Simulation summary

Within r2SCAN+rVV10, Sr3AlP3 (Pnma, no. 62) is found to have a gap slope with pressure of -42.3 meV/GPa, a calculated gap slope with log volume of 1.99 eV, a calculated least direct gap slope with log volume of 1.99 eV and a hydrostatic bulk modulus of 47.2 GPa.
Ta2Pt3S8 (Pbam, no. 55) was studied in r2SCAN, where its gap slope with pressure equals -86.2 meV/GPa, its calculated gap slope with log volume equals 2.52 eV, its calculated least direct gap slope with log volume equals 1.91 eV and its hydrostatic bulk modulus equals 29.2 GPa.
InNb4Te8 (Imm2, no. 44) was studied in r2SCAN+rVV10, where its gap slope with pressure equals -21.4 meV/GPa, its calculated gap slope with log volume equals 1.28 eV, its calculated least direct gap slope with log volume equals 1.13 eV, its log moment slope with log volume equals 3.98 and its hydrostatic bulk modulus equals 59.5 GPa.
Tl3VSe4 (I-43m, no. 217) was studied in r2SCAN+rVV10, where its gap slope with pressure equals -65.9 meV/GPa, its calculated gap slope with log volume equals 1.83 eV, its calculated least direct gap slope with log volume equals 1.83 eV and its hydrostatic bulk modulus equals 27.8 GPa.
Ti4O5 (I4/m, no. 87) was studied in r2SCAN+U, where its gap slope with pressure equals -19.7 meV/GPa, its calculated gap slope with log volume equals 3.54 eV, its calculated least direct gap slope with log volume equals -0.10 eV, its log moment slope with log volume equals 0.99 and its hydrostatic bulk modulus equals 179 GPa.
RbAuI3 (C2/m, no. 12) was studied in r2SCAN+rVV10, where its gap slope with pressure equals -271 meV/GPa, its calculated gap slope with log volume equals 4.06 eV, its calculated least direct gap slope with log volume equals 4.50 eV and its hydrostatic bulk modulus equals 15.0 GPa.
Within r2SCAN, Na3Cd2SbO6 (C2/m) is found to have a gap slope with pressure of 41.0 meV/GPa, a calculated gap slope with log volume of -3.69 eV, a calculated least direct gap slope with log volume of -4.14 eV and a hydrostatic bulk modulus of 90.0 GPa.
Within r2SCAN, pyrochlore Nd2Sn2O7 (remark: 4f levels left out) is found to have a gap slope with pressure of 45.9 meV/GPa, a calculated gap slope with log volume of -8.31 eV, a calculated least direct gap slope with log volume of -8.31 eV and a hydrostatic bulk modulus of 181 GPa. As measured, it has a bulk modulus of 199 GPa (polycrystal, ultrasonic resonance).
Within r2SCAN+rVV10, C26H24N2NiO2S4 (P-1, no. 2) is found to have a gap slope with pressure of -20.4 meV/GPa, a calculated gap slope with log volume of 0.23 eV, a calculated least direct gap slope with log volume of 0.24 eV and a hydrostatic bulk modulus of 11.4 GPa.
Within r2SCAN+U, La5FeRe3O16 (P-1, no. 2) is found to have a gap slope with pressure of -8.0 meV/GPa, a calculated gap slope with log volume of 1.17 eV, a calculated least direct gap slope with log volume of 0.86 eV, a log moment slope with log volume of -0.02 and a hydrostatic bulk modulus of 146 GPa.
Within r2SCAN, ZnIr2S4 (Fd-3m, no. 227) is found to have a gap slope with pressure of 6.0 meV/GPa, a calculated gap slope with log volume of -0.73 eV, a calculated least direct gap slope with log volume of -0.59 eV and a hydrostatic bulk modulus of 122 GPa.
Within r2SCAN, Sr2Ag2TeSF2 (P4mm, no. 99) is found to have a gap slope with pressure of 50.9 meV/GPa, a calculated gap slope with log volume of -2.91 eV, a calculated least direct gap slope with log volume of -2.91 eV and a hydrostatic bulk modulus of 57.2 GPa.
Within r2SCAN+rVV10, K2MnS2 (Ibam, no. 72) is found to have a gap slope with pressure of 131 meV/GPa, a calculated gap slope with log volume of -3.98 eV, a calculated least direct gap slope with log volume of -3.68 eV, a log moment slope with log volume of 0.16 and a hydrostatic bulk modulus of 30.4 GPa.
Within r2SCAN, VAsO4 (Pnna, no. 52) is found to have a gap slope with pressure of -12.5 meV/GPa, a calculated gap slope with log volume of 1.02 eV, a calculated least direct gap slope with log volume of 0.87 eV and a hydrostatic bulk modulus of 81.3 GPa.
C26H40O2 (P-1, no. 2) was studied in r2SCAN+rVV10, where its gap slope with pressure equals -59.3 meV/GPa, its calculated gap slope with log volume equals 0.64 eV, its calculated least direct gap slope with log volume equals 0.64 eV and its hydrostatic bulk modulus equals 10.8 GPa.
ZrGe2F8 (C2/m, no. 12) was studied in r2SCAN+rVV10, where its gap slope with pressure equals -118 meV/GPa, its calculated gap slope with log volume equals 2.78 eV, its calculated least direct gap slope with log volume equals 3.02 eV and its hydrostatic bulk modulus equals 23.7 GPa.
AgCdAlTe3 (Cm, no. 8) was studied in r2SCAN+rVV10, where its gap slope with pressure equals 66.8 meV/GPa, its calculated gap slope with log volume equals -3.12 eV, its calculated least direct gap slope with log volume equals -3.04 eV and its hydrostatic bulk modulus equals 46.7 GPa.
Within r2SCAN+rVV10, C5H7BrO2Pd (P-1, no. 2) is found to have a gap slope with pressure of -99.4 meV/GPa, a calculated gap slope with log volume of 1.23 eV, a calculated least direct gap slope with log volume of 0.90 eV and a hydrostatic bulk modulus of 12.4 GPa.
Within r2SCAN+U, cobalt blue (CoAl2O4) is found to have a gap slope with pressure of -2.7 meV/GPa, a calculated gap slope with log volume of 0.57 eV, a calculated least direct gap slope with log volume of 0.51 eV, a log moment slope with log volume of 0.04 and a hydrostatic bulk modulus of 211 GPa.
Within r2SCAN+rVV10, Rb2CdP2Se6 (P2_1/c, no. 14) is found to have a gap slope with pressure of -10.9 meV/GPa, a calculated gap slope with log volume of 0.21 eV, a calculated least direct gap slope with log volume of 0.34 eV and a hydrostatic bulk modulus of 19.4 GPa.
Ag3InZrTe4 (P-43m, no. 215) was studied in r2SCAN+rVV10, where its gap slope with pressure equals -156 meV/GPa, its calculated gap slope with log volume equals 4.93 eV, its calculated least direct gap slope with log volume equals 4.86 eV and its hydrostatic bulk modulus equals 31.6 GPa.
Within r2SCAN, PbTi3O7 (P2_1/m, no. 11) is found to have a gap slope with pressure of -7.4 meV/GPa, a calculated gap slope with log volume of 1.09 eV and a hydrostatic bulk modulus of 147 GPa.
Within r2SCAN, ordered Hg0.5Zn0.5S (I-42d, no. 122) is found to have a gap slope with pressure of 34.6 meV/GPa, a calculated gap slope with log volume of -2.36 eV, a calculated least direct gap slope with log volume of -2.36 eV and a hydrostatic bulk modulus of 68.2 GPa.
Within r2SCAN, apatite-type Sr5(AsO4)3F is found to have a gap slope with pressure of 53.3 meV/GPa, a calculated gap slope with log volume of -4.01 eV, a calculated least direct gap slope with log volume of -4.03 eV and a hydrostatic bulk modulus of 75.4 GPa.